Calculations on cubic K3BaNb4O12 (Im-3m) (double counting: following, bands: r2scan, kelvin: 600) with r2SCAN+DMFT at 600 K, paramagnetic yield a paramagnet's gap by DMFT of 0.0 eV, a mass enhancement by DMFT of 1.09, an electronic heat capacity coefficient γ by DMFT, per formula unit of 10.0 mJ/(mol K²), a paramagnet's largest lasting local moment along one axis by DMFT of 0.10 μB and a largest instantaneous local moment along one axis by DMFT of 1.36 μB.

Calculations on Ni4Pd4Cu (I4/mmm) (double counting: fixed, bands: r2scan, kelvin: 600) with r2SCAN+DMFT at 600 K with a fixed double counting, paramagnetic yield a paramagnet's gap by DMFT of 0.0 eV.

Calculations on orthorhombic TaMn2B4 (Immm) (double counting: fixed, bands: r2scan, kelvin: 600) with r2SCAN+DMFT at 600 K with a fixed double counting, paramagnetic yield a paramagnet's gap by DMFT of 0.0 eV, a lasting local moment by DMFT of 1.52 μB and an instantaneous local moment by DMFT of 2.35 μB.

With PBEsol+DMFT at 600 K with a fixed double counting, paramagnetic, we obtain for rhombohedral Fe3AlC (R-3m) (double counting: fixed, bands: pbesol, kelvin: 600) a paramagnet's gap by DMFT of 0.0 eV, a mass enhancement by DMFT of 2.45, an electronic heat capacity coefficient γ by DMFT, per formula unit of 60.0 mJ/(mol K²), a paramagnet's largest lasting local moment along one axis by DMFT of 0.92 μB and a largest instantaneous local moment along one axis by DMFT of 1.94 μB.

Calculations on rhombohedral VCo2Pd (R-3m) with PBEsol+DMFT at 600 K with a fixed double counting, paramagnetic yield a paramagnet's gap by DMFT of 0.0 eV, a mass enhancement by DMFT of 1.69, an electronic heat capacity coefficient γ by DMFT, per formula unit of 18.2 mJ/(mol K²), a largest instantaneous local moment along one axis by DMFT of 1.99 μB and a paramagnet's largest lasting local moment along one axis by DMFT of 0.40 μB.

Calculations on spinel CoCr2O4 (Fd-3m) (u: 7.8, double counting: following, bands: pbesol, kelvin: 600) with PBEsol+DMFT at 600 K with U = 7.8 eV, paramagnetic yield a paramagnet's gap by DMFT of 2.84 eV, a paramagnet's largest lasting local moment along one axis by DMFT of 2.93 μB and a largest instantaneous local moment along one axis by DMFT of 3.07 μB. In experiments on CoCr2O4 (Fd-3m), the band gap is 2.5 eV (single crystal, 10 K, optical conductivity onset from reflectivity).

Calculations on cubic VSe2 (Pa-3) (double counting: following, bands: r2scan, kelvin: 600) with r2SCAN+DMFT at 600 K, paramagnetic yield a paramagnet's gap by DMFT of 1.4 eV, a paramagnet's largest lasting local moment along one axis by DMFT of 2.96 μB and a largest instantaneous local moment along one axis by DMFT of 3.12 μB.

With PBEsol+DMFT at 600 K with a fixed double counting, paramagnetic, we obtain for tetragonal Fe7Ni3 (P4/mmm) (double counting: fixed, bands: pbesol, kelvin: 600) a paramagnet's gap by DMFT of 0.0 eV, a lasting local moment by DMFT of 2.16 μB and an instantaneous local moment by DMFT of 2.546 μB.

With PBEsol+DMFT at 600 K with a fixed double counting, paramagnetic, we obtain for tetragonal NiPd2 (I4/mmm) a paramagnet's gap by DMFT of 0.0 eV, a mass enhancement by DMFT of 1.90, an electronic heat capacity coefficient γ by DMFT, per formula unit of 33.9 mJ/(mol K²), a largest instantaneous local moment along one axis by DMFT of 1.08 μB and a paramagnet's largest lasting local moment along one axis by DMFT of 0.60 μB.

Calculations on hexagonal TiMnGe (P-62m) (double counting: fixed, kelvin: 600) with PBEsol+DMFT at 600 K with a fixed double counting, paramagnetic yield a paramagnet's gap by DMFT of 0.0 eV, a lasting local moment by DMFT of 2.10 μB and an instantaneous local moment by DMFT of 2.77 μB.

Calculations on hexagonal V2Al5C5 (P6_3/mmc) (u: 4.4, j: 0.49, double counting: fixed, bands: r2scan, kelvin: 600) with r2SCAN+DMFT at 600 K with U = 4.4 eV, J = 0.49 eV and a fixed double counting, paramagnetic yield a paramagnet's gap by DMFT of 0.0 eV, a paramagnet's largest lasting local moment along one axis by DMFT of 0.73 μB and a largest instantaneous local moment along one axis by DMFT of 1.90 μB.

Calculations on monoclinic LaNiGa (P2_1/c) with r2SCAN+DMFT at 600 K with a fixed double counting, paramagnetic yield a paramagnet's gap by DMFT of 0.0 eV, a mass enhancement by DMFT of 1.08, an electronic heat capacity coefficient γ by DMFT, per formula unit of 3.8 mJ/(mol K²), a largest instantaneous local moment along one axis by DMFT of 0.99 μB and a paramagnet's largest lasting local moment along one axis by DMFT of 0.03 μB.

With r2SCAN+DMFT at 600 K with a fixed double counting, paramagnetic, we obtain for tetragonal Co2Pd3Be4 (I4/mmm) (double counting: fixed, bands: r2scan, kelvin: 600) a paramagnet's gap by DMFT of 0.0 eV.

With r2SCAN+DMFT at 600 K, paramagnetic, we obtain for orthorhombic CaVO3 (double counting: following, kelvin: 600) a paramagnet's gap by DMFT of 0.0 eV.

Calculations on monoclinic NiFeS4 (P2_1/c) with PBEsol+DMFT at 600 K with a fixed double counting, paramagnetic yield a paramagnet's gap by DMFT of 0.0 eV, a mass enhancement by DMFT of 2.05, an electronic heat capacity coefficient γ by DMFT, per formula unit of 18.6 mJ/(mol K²), a largest instantaneous local moment along one axis by DMFT of 1.50 μB and a paramagnet's largest lasting local moment along one axis by DMFT of 0.61 μB.

Calculations on orthorhombic YTi4N6 (Cmcm) with PBEsol+DMFT at 600 K with a fixed double counting, paramagnetic yield a paramagnet's gap by DMFT of 0.0 eV, a mass enhancement by DMFT of 1.12, an electronic heat capacity coefficient γ by DMFT, per formula unit of 4.8 mJ/(mol K²), a largest instantaneous local moment along one axis by DMFT of 1.37 μB and a paramagnet's largest lasting local moment along one axis by DMFT of 0.04 μB.